DFT results

## barium monoxide in P63/mmc
r2SCAN results
remark: without LO-TO splitting
highest phonon wavenumber at q = 0 (without LO–TO splitting): 253 cm-1
experiment: BaO (Fm-3m): highest zone-centre phonon = 146 cm⁻¹ (infrared TO mode)

## Mg2(BO3)F in Pnma, (210) facet, top layer O2F, then O, from the bulk band edges
HSE06 results
VBM depth below vacuum: 7.3 eV

## Ca5Al2Sn5 in C2/m
r2SCAN results
mean imaginary dielectric constant ε₂ due to interband transitions at wavelengths of 800 to 2500 nm: 32

## C5H4BrClCuN in P21/c
r2SCAN+rVV10 results
N-site Vzz: -7.08 ×10²¹ V/m²
N-site field-gradient asymmetry parameter: 0.25
abs(CQ) for N: 3.50 MHz
highest N NQR frequency: 2.84 MHz
Cu-site Vzz: -5.44 ×10²¹ V/m²
Cu-site field-gradient asymmetry parameter: 0.50

## wurtzite beryllia in P63mc, B_Be–V_Be pair
r2SCAN results
remark: some electrons of B_Be–v_Be(-5) may be the host's own; B_Be–v_Be(-5) may not be converged
binding energy of the complex (energy released on pairing) for (B_Be–V_Be)⁵⁻ formed from B_Be³⁻ + V_Be²⁻: -1.94 eV

## portlandite hydrated lime
r2SCAN+rVV10 results
stiffness coefficient c11: 113 GPa
stiffness coefficient c12: 37.1 GPa
stiffness coefficient c13: 16.4 GPa
stiffness coefficient c33: 54.9 GPa
stiffness coefficient c44: 15.2 GPa
stiffness coefficient c14: -1.7 GPa
experiment: C11 = 99.28 GPa (portlandite), C12 = 36.18 GPa (portlandite), C13 = 8.4 GPa (portlandite, single crystal, Brillouin spectroscopy), C33 = 35.4 GPa (single crystal, Brillouin scattering), C44 = 12 GPa (single crystal, Brillouin scattering)

## Mg2NiO3 in Immm
PBEsol results
remark: doubtful
CBM effective mass: 1.43 m0

## SrCaPb2Br8 in P2/m
r2SCAN+rVV10 results
m* of holes at 13° from the normal to (001): 0.73 m0
hole effective mass mh* at 13° from [100]: 1.8 m0
hole mass along the b-axis: 5.7 m0

## Sr2RuO5 in Pnma, (100) facet, top layer 2 O, then Sr (out of SrRu), O, Ru (out of SrRu) and SrO
r2SCAN results
surface energy per unit area: 0.7 J m⁻²

## TiVN2 in I41/amd, double counting: following, kelvin: 600
PBEsol+DMFT at 600 K, paramagnetic results
Eg (DMFT, paramagnetic): 0.0 eV

## cubic Laves phase YCo2 in Fd-3m, (100) surface, ending in 2 Co over Y and, on the other side, ending in Y over 2 Co
r2SCAN results
averaged surface energy E_surf: 1.67 J m⁻²
mean direction-averaged surface stress (tensile positive): 2.9 N/m

## Al0.75Ge0.2Zr0.05O1.625 glass
r2SCAN+rVV10 results
remark: a learned potential made the glass
mean Born effective charge of aluminum: 2.83 e
mean Born effective charge of germanium: 3.38 e
mean Born effective charge of oxygen: -1.86 e
mean Born effective charge of zirconium: 4.52 e

## AuSbAs in P213
r2SCAN results
electronic density of states at the Fermi level N(EF): 0.47 per eV per atom

## ordered W0.75Mo0.25 in Cmcm
r2SCAN results
electronic density of states at the Fermi level N(EF): 0.40 per eV per atom

## MgGaO(BO3) in Pnma, (210) facet, top layer 4 O, then B, from the bulk band edges
HSE06 results
CBM depth below vacuum: 2.2 eV

## CuTaTeO6 in C2/m, NSP calculation
HSE06 results
formation energy: -1.4 eV/atom

## Ge3SeS2 in P21/m, V_Se
DD-RSH-CAM results
ε(0/+) − Ev: 0.11 eV
donor ionization energy (0/+): 0.74 eV

## Sc3AlTe6 in Cmc21
r2SCAN+rVV10 results
hull distance: 104 meV per atom
cohesion energy: 4.25 eV/atom
ρ: 5.33 g/cm^3
energy of formation including the spin-orbit interaction: -1.099 eV/atom

## Na2ScTiO4 in P2/m
r2SCAN results
remark: doubtful: the cells may be in different spin or electronic states, so their differences needn't come from the stated change
density of states within about 0.2 eV of the Fermi energy: 0.252 states/eV per atom

## HfZrPtS6 in Cm
rVV10 results
formation energy: -1.2 eV/atom

## Ti3C2O in C2/m
r2SCAN results
superconducting gap Δ: 0.083 meV
London penetration depth λL: 50 nm
superconducting coherence length: 850 nm
electronic specific heat coefficient γ including electron-phonon enhancement: 7.3 mJ/(K² mol of formula units)
D(EF) including both spins: 0.38 per eV per atom
intraband plasma frequency Ωp: 4.6 eV

## Rb2LiScBr6 in Fm-3m
r2SCAN+rVV10 shifted to the HSE06 gap results
zero-frequency electronic refractive index: 1.83
high-frequency dielectric constant ε∞: 3.34
RI at 589 nm: 1.87
Abbe number Vd: 24
energy at which direct absorption first reaches 1 per micrometre: 4.46 eV
theoretical E_onset − Eg: 0.11 eV

## CrTiAsO6 in P-31c
r2SCAN+U results
Cr-site Vzz: -0.113 ×10²¹ V/m²
Cr-site field-gradient asymmetry parameter: 0.08
abs(CQ) for Cr: 0.410 MHz
highest Cr NQR frequency: 0.205 MHz
Ti-site Vzz: 3.30 ×10²¹ V/m²
Ti-site field-gradient asymmetry parameter: 0.00

## Tl4La3YS8 in R-3m
r2SCAN+rVV10 shifted to the HSE06 gap results
theoretical E_onset − Eg: 0.80 eV
energy at which direct absorption first reaches 10 per micrometre: 3.77 eV
α_direct at λ = 589 nm: 0.00 per μm
theoretical maximum power conversion efficiency of a 0.5 μm thick solar cell from direct absorption: 2.7 %

## film of cadmium tin phosphide (110) on copper indium diselenide (110)
r2SCAN+rVV10 with HSE06 band edges results
remark: not checked against measurements
valence band offset of CdSnP2 with respect to CuInSe2: -0.07 eV
conduction band offset of CdSnP2 with respect to CuInSe2: 0.38 eV

## Sr2NiCuAs2 in P-6m2, in the Sr2NiCuP2 lattice
r2SCAN results
phonon-limited basal-plane resistivity at 300 K: 12.18 μΩ cm
λe-ph: 0.192
mean free path le of conduction electrons at 300 K: 13.10 nm

## Ag2GeS3 in Cmc21
r2SCAN results
electron Fröhlich coupling constant: 0.408
electron polaron binding energy Ep: 12 meV
polaron effective mass m*p (electron): 0.19 m0
hole Fröhlich coupling constant: 0.940
hole polaron stabilization energy: 28 meV
polaron-renormalised hole mass: 1.1 m0

## BaSr3O4 in Cmmm, Sr on Ba's site, in the growth that favours it most
r2SCAN with HSE06 band edges results
remark: Its formation energy is below zero at every Fermi level, so either the crystal takes up this defect in bulk, or a competing phase that would limit it isn't listed
E_form (EF at midgap): -0.36 eV

## NbInSb in Fddd
r2SCAN results
average Bader volume of Nb: 17.1 Å^3
average Bader volume of In: 23.1 Å^3
average Bader volume of Sb: 27.3 Å^3

## monoclinic indium orthovanadate in C2/m
r2SCAN results
ε∞ (r2SCAN): 3.85

## RbYSnTe3 in P21/m
r2SCAN+rVV10 results
NN Sn–Te separation: 2.84 Å
NN Y–Te separation: 3.04 Å
NN Rb–Te separation: 3.61 Å

## VSbO5 in C2/c
r2SCAN results
DOS effective mass md* of the conduction band: 1.4 m0
effective density of states at the conduction band edge at 300 K: 4e+19 cm⁻³
energy offset of the second conduction band from the first: 1.03 eV
hole effective mass mp*: 4.7 m0
DOS effective mass m*_DOS (holes): 4.8 m0
valence-band effective DOS at 300 K: 2.6e+20 cm⁻³